DFT results

We ran the Bethe-Salpeter equation (on r2SCAN's bands) on CaWO₄ (calcium wolframate) in I4₁/a and found that its BSE binding energy of the lowest singlet exciton is 1.542 eV, its energy of the first bright exciton relative to the lowest singlet exciton is 324 meV, its energy difference ΔE between the first non-dark singlet state and the lowest singlet state is 166 meV, its total oscillator strength of the first bright excitonic transition is 0.32 per nm³, its oscillator strength of the first bright exciton along its strongest polarization direction is 1.0 per nm³ and its exciton singlet–triplet splitting is 249.4 meV.

When BaCaAu2Ge2 in P-3m1 is calculated with PET-OMat, quasi-harmonic to first order (on a structure that the potential relaxed and DFT didn't), the mean linear thermal expansivity at room temperature calculated with a machine-learned force field (MLFF) is 16.4 ppm/K, the thermodynamic Grüneisen parameter at room temperature computed with a machine-learned interatomic potential is 1.56, the a-axis CTE at room temperature (MLIP) is 9.7 ppm/K, the αb (300 K, MLIP) is 9.7 ppm/K and the axial thermal expansivity (1/c)(dc/dT) at room temperature from an ML potential is 30.0 ppm/K.

In the lab, BiSBr (Pnma) shows a band gap of 1.88 eV (SbSI type). When BiSBr (bismuth thiobromide) in Pnma is calculated with DD-r2SCANH with spin-orbit coupling, the calculated band gap is 2.36 eV.

When rock-salt ScAs in Fm-3m is calculated with PET-OMat-S (machine-learned potential), the longitudinal acoustic velocity (polycrystalline average) is 5.588 km s⁻¹, the transverse sound velocity vt of the polycrystalline aggregate is 3.235 km s⁻¹ and the Debye characteristic temperature from elastic data is 389.3 K.

Measurements on CuI (F-43m) find a bulk modulus of 36.6 GPa (powder, high-pressure neutron diffraction). When gamma-CuI in F-43m is calculated with DFT-PBEsol, the bulk modulus is 51 GPa.

We ran DFT-r2SCAN on GdNi3B2 in P6/mmm and found that its maximum magnetic moment on an individual atom is 7.12 μ_B, its magnetization is 1.36 T, its spin polarization ratio at the Fermi energy (absolute value) is 32 % and its energy change from FM to the most stable non-FM ordering is 17 meV per magnetic atom.

We ran r2SCAN+rVV10 on a (010)-oriented surface of TiSi (titanium monosilicide) in Cmmm (12.6-Å-thick slab) and found that its density of states N(E) averaged over approximately EF ± 0.2 eV is 0.635 states/eV per atom.

We ran DFT-r2SCAN on Pd₂Be₅B in R3m and found that its mass per unit volume is 5.84 g/cc, its cohesive energy Ec is 4.22 eV/atom and its DOS at the Fermi level is 0.23 per eV per atom.

We ran DFT-r2SCAN on GdRu4Sn6 in I-42m and found that its mass per unit volume is 9.13 g/cc, its cohesive energy Ec is 4.76 eV/atom and its DOS at the Fermi level is 0.59 per eV per atom.

We ran r2SCAN+U on Li2GaMoO4 in Cc and found that its E_f is -2.12 eV/atom.

When a sheet of NiBr2 (two layers, parallel, Br over Ni) is calculated with SevenNet-l3i5+D3(BJ) (machine-learned potential), the adhesion energy between the two layers is 0.242 J m⁻².

We ran r2SCAN+D4 on AlI₂Br in Cmc2₁ and found that its mean atomic volume is 40.5 Å³ per atom.

In the lab, unstrained FeS2 (Pa-3) shows a thermal conductivity of 48 W/(m K) (300 K, steady-state longitudinal heat flow). When orthorhombic ferrous disulfide (+1.5% uniaxial deformation along [001]) is calculated with PET-OMAD-S+D3(BJ) (machine-learned potential), the isotropic average of the lattice thermal conductivity tensor at room temperature is 69.32 W/(m·K) and the direction-averaged lattice contribution to the thermal conductivity at room temperature with every element isotopically pure is 74.13 W/(m·K).

We ran DFT-r2SCAN on Ce₂Os₆B in Fm-3m and found that its mean atomic volume is 15.6 Å³ per atom.

We ran r2SCAN+U on K₂UReO₆ in Fm-3m and found that its mass per unit volume is 7.13 g/cc and its DOS at the Fermi level is 0.256 per eV per atom.

We ran DFT-r2SCAN on VRhSi in Pnma (spin polarisation off) and found that its E_f is -0.71 eV/atom.

When InI in Cmcm (at 3 GPa) is calculated with DFT-PBEsol (remark: without LO-TO splitting), the top zone-centre optical mode is 111 cm⁻¹.

When TiNb4Be2Si in I4/mcm is calculated with DFT-r2SCAN, the mean atomic volume is 14.9 Å³ per atom.

Experiment gives unstrained CsO2 (I4/mmm) a highest zone-centre phonon of 1136 cm⁻¹ (single crystal, Raman). When tetragonal caesium superoxide ((001) plane strained biaxially by +1%) is calculated with DFT-PBEsol (remark: without LO-TO splitting), the top zone-centre optical mode is 1191 cm⁻¹.

We ran PET-OMAD-S (machine-learned potential) on LuNbO₄ (lutetium orthoniobate) in I4₁/amd and found that its lowest ω_opt(Γ) (< 0 if imaginary) is -68.04 cm⁻¹.

When HfZrN₂Se in P-6m2 is calculated with Slack's formula on r2SCAN's elastic constants, the Slack-model lattice thermal conductivity κL at room temperature is 5.8 W/(m·K).

In experiments on PbS (Fm-3m), the shear modulus is 32.6 GPa (galena, 293 K), the Young's modulus is 70.2 GPa (300 K, from measured sound speeds, ultrasonic pulse-echo), the C11 is 127 GPa (galena, single crystal, 298 K), the C12 is 28.9 GPa (galena, 298 K) and the C44 is 23 GPa (300 K). We ran DFT-PBEsol on B1 lead monosulfide and found that its modulus of rigidity (Hill average) is 32.99 GPa, its polycrystalline Young's modulus (Hill) is 83.64 GPa, its second-order elastic constant C11 is 148.6 GPa, its second-order elastic constant C12 is 15.69 GPa, its second-order elastic constant C44 is 19.79 GPa and its max. Γ phonon freq. (computed cell) is 114.7 cm⁻¹.

When FrAcHf₂O₆ in Pmn2₁ is calculated with DFT-r2SCAN, the mass per unit volume is 10.09 g/cc and the decomposition energy (negative if stable) is 117 meV atom⁻¹.

Experiment gives unstrained LaH2 (Fm-3m) a volume of 15.17 Å³/atom (diffraction). We ran SevenNet-0 (machine-learned potential) on cubic lanthanum dihydride ((001) plane strained biaxially by +3%) and found that its mean atomic volume is 15.4 Å³ per atom.